DFT results

## monoclinic RbGdCl4 (rubidium gadolinium chloride) (P2/c)
r²SCAN+rVV10 results
remark: the magnetic order is undecided
net moment: 0.00 μB/atom

## tetragonal lanthanum aluminum germanide (I4_1md), +1.2% isotropic strain within the (001) plane
DFT-r2SCAN results
volume: 24.0 Å³/atom
observed: unstrained LaAlGe (I41md): volume 23.23 Å³/atom (diffraction)